Simulation summary

Calculations on BeO (space group P42/mnm, #136) with harmonic phonons in HSE06 (as a correction to r2SCAN's) yield a S_vib (298 K, HSE06) of 14.2 J/(mol K), an isochoric phonon heat capacity at 298 K (harmonic, HSE06 hybrid functional) of 25.4 J/(mol K), a HSE06 ratio of the top to the bottom of the first phonon gap (1 if gapless) of 1, a maximum HSE06 phonon frequency at Γ (no NAC) of 1000 1/cm, a frequency of the most unstable phonon mode in HSE06 (negative, or 0 if all modes are stable) of 0 1/cm and a lowest zone-center optical phonon frequency (HSE06, imaginary shown as negative) of 193 1/cm. In experiments on BeO (P63mc), the heat capacity is 25.52 J/(mol K) (298 K). In experiments on BeO (alpha, P63mc), the standard entropy is 13.77 J/(mol K) (298.15 K). In experiments on BeO (bromellite, P63mc), the highest zone-centre phonon is 1097 cm⁻¹ (Raman).

Calculations on spinel ZnGa2O4 with harmonic phonons in HSE06 (as a correction to r2SCAN's) yield a S_vib (298 K, HSE06) of 121.1 J/(mol K), an isochoric phonon heat capacity at 298 K (harmonic, HSE06 hybrid functional) of 131.6 J/(mol K), a HSE06 ratio of the top to the bottom of the first phonon gap (1 if gapless) of 1.03, a maximum HSE06 phonon frequency at Γ (no NAC) of 716 1/cm, a frequency of the most unstable phonon mode in HSE06 (negative, or 0 if all modes are stable) of 0 1/cm and a lowest zone-center optical phonon frequency (HSE06, imaginary shown as negative) of 135 1/cm. Experimentally, it has a highest zone-centre phonon of 706 cm⁻¹ (powder, Raman).

Calculations on CdSnAsP (space group I212121, #24) with harmonic phonons in HSE06 (as a correction to r2SCAN's) yield a S_vib (298 K, HSE06) of 142.4 J/(mol K), an isochoric phonon heat capacity at 298 K (harmonic, HSE06 hybrid functional) of 92.8 J/(mol K), a HSE06 ratio of the top to the bottom of the first phonon gap (1 if gapless) of 1.09, a maximum HSE06 phonon frequency at Γ (no NAC) of 332 1/cm, a frequency of the most unstable phonon mode in HSE06 (negative, or 0 if all modes are stable) of 0 1/cm and a lowest zone-center optical phonon frequency (HSE06, imaginary shown as negative) of 55 1/cm.

Calculations on ZnSn(BO3)2 (space group R-3, #148) with harmonic phonons in HSE06 (as a correction to r2SCAN's) yield a S_vib (298 K, HSE06) of 144 J/(mol K), an isochoric phonon heat capacity at 298 K (harmonic, HSE06 hybrid functional) of 155 J/(mol K), a HSE06 ratio of the top to the bottom of the first phonon gap (1 if gapless) of 1.3, a maximum HSE06 phonon frequency at Γ (no NAC) of 1262 1/cm, a frequency of the most unstable phonon mode in HSE06 (negative, or 0 if all modes are stable) of 0 1/cm and a lowest zone-center optical phonon frequency (HSE06, imaginary shown as negative) of 163 1/cm.

Calculations on Sr3IrO6 (space group P21/c) with harmonic phonons in HSE06 (as a correction to r2SCAN's, with PBEsol+U's Born charges) yield a S_vib (298 K, HSE06) of 245 J/(mol K), an isochoric phonon heat capacity at 298 K (harmonic, HSE06 hybrid functional) of 203 J/(mol K), a HSE06 ratio of the top to the bottom of the first phonon gap (1 if gapless) of 1.06, a maximum HSE06 phonon frequency at Γ (no NAC) of 756 1/cm, a frequency of the most unstable phonon mode in HSE06 (negative, or 0 if all modes are stable) of 0 1/cm and a lowest zone-center optical phonon frequency (HSE06, imaginary shown as negative) of 72 1/cm.

With harmonic phonons in HSE06 (as a correction to r2SCAN's), we obtain for BeGa2O4 (space group P21/m, #11) a S_vib (298 K, HSE06) of 108.5 J/(mol K), an isochoric phonon heat capacity at 298 K (harmonic, HSE06 hybrid functional) of 117.6 J/(mol K), a HSE06 ratio of the top to the bottom of the first phonon gap (1 if gapless) of 1, a maximum HSE06 phonon frequency at Γ (no NAC) of 870 1/cm, a frequency of the most unstable phonon mode in HSE06 (negative, or 0 if all modes are stable) of 0 1/cm and a lowest zone-center optical phonon frequency (HSE06, imaginary shown as negative) of 80 1/cm.

Calculations on Mg6SiO8 (space group Fm-3m, #225) with harmonic phonons in HSE06 (as a correction to r2SCAN's) yield a S_vib (298 K, HSE06) of 186 J/(mol K), an isochoric phonon heat capacity at 298 K (harmonic, HSE06 hybrid functional) of 260 J/(mol K), a HSE06 ratio of the top to the bottom of the first phonon gap (1 if gapless) of 1, a maximum HSE06 phonon frequency at Γ (no NAC) of 670 1/cm, a frequency of the most unstable phonon mode in HSE06 (negative, or 0 if all modes are stable) of 0 1/cm and a lowest zone-center optical phonon frequency (HSE06, imaginary shown as negative) of 217 1/cm.

Calculations on SnV2O6 (space group P-31m) with harmonic phonons in HSE06 (with PBEsol+U's Born charges) yield a S_vib (298 K, HSE06) of 139.5 J/(mol K), an isochoric phonon heat capacity at 298 K (harmonic, HSE06 hybrid functional) of 161.1 J/(mol K), a HSE06 ratio of the top to the bottom of the first phonon gap (1 if gapless) of 1.01, a maximum HSE06 phonon frequency at Γ (no NAC) of 764 1/cm, a frequency of the most unstable phonon mode in HSE06 (negative, or 0 if all modes are stable) of 0 1/cm and a lowest zone-center optical phonon frequency (HSE06, imaginary shown as negative) of 107 1/cm.